{"formula": "potassium sulphide (K₂S)", "sg": "Fm3̄m", "lab value": "volume 33.65 Å³/atom (diffraction)", "xc": "PBE", "volume [Å³/atom]": 34.3}
{"formula": "InAl₂As₂Sb", "sg": "I4̄m2", "xc": "PET-OMAD-S (machine-learned potential)", "remark": "without LO-TO splitting", "highest zone-center phonon [cm-1]": 344}
{"formula": "HfTa₂Ir₃Ge₃", "sg": "Imm2", "xc": "PBE", "density [g/cm³]": 13.23, "energy above competing phases [meV/atom]": 50, "cohesive energy [eV/atom]": 6.83, "states at Fermi level [per eV per atom]": 0.86}
{"formula": "KCuO", "sg": "Pnma", "xc": "r2SCAN", "electronic permittivity by r2SCAN": 3.59}
{"formula": "beta-lead(II) fluoride", "xc": "r2SCAN+rVV10", "magnetic moment [μB/atom]": 0.00}
{"formula": "IrSeI", "sg": "C2/m", "xc": "r2SCAN+rVV10", "calculated least direct gap [eV]": 1.10}
{"formula": "cesium hexafluorotantalate(V) (CsTaF₆)", "sg": "P3m1", "xc": "PBE0", "calculated least direct gap [eV]": 9.58, "density [g/cm³]": 3.72, "energy above competing phases [meV/atom]": 11}
{"formula": "WRe", "sg": "Pm3̄m", "xc": "r2SCAN", "resistivity at 300 K [μΩ cm]": 19.0}
{"formula": "tetragonal lanthanum oxychloride", "sg": "P4/nmm", "xc": "r2SCAN", "calculated least direct gap [eV]": 4.56}
{"formula": "chromium sulfide chloride (CrSCl)", "sg": "Pmma", "xc": "r2SCAN+rVV10", "density [g/cm³]": 3.43, "energy above competing phases [meV/atom]": 76, "cohesive energy [eV/atom]": 3.93}
{"formula": "hexagonal La2O3", "sg": "P-3m1", "case": "-1% uniaxial strain along [11-20]", "lab value": "unstrained La2O3 (Ia-3): volume 18.62 Å³/atom (diffraction)", "xc": "PET-MAD-S 1.6 (machine-learned potential)", "volume [Å³/atom]": 16.3}
{"formula": "Na₂Ni₃O₆", "sg": "C2/m", "xc": "r2SCAN+U", "magnetic moment [μB/atom]": 0.00}
{"formula": "BiTeBr", "sg": "P3m1", "lab value": "formation enthalpy -127.2 kJ/mol, or -0.4394 eV/atom (298 K, from decomposition vapour pressure data)", "xc": "HSE06+D3", "formation energy [eV/atom]": -0.50}
{"formula": "B2 cesium chloride", "case": "at a pressure of 3 GPa", "lab value": "CsCl (Pm-3m): highest zone-centre phonon 101 cm⁻¹ (film, far-infrared transmission)", "xc": "PBEsol", "remark": "without LO-TO splitting", "highest zone-center phonon [cm-1]": 130}
{"formula": "CaZn2N2", "sg": "P-3m1", "xc": "revTPSS", "volume [Å³/atom]": 12.3}
{"formula": "ordered AlP₀.₅Sb₀.₅", "sg": "R3̄m", "xc": "r2SCAN", "volume [Å³/atom]": 19.6}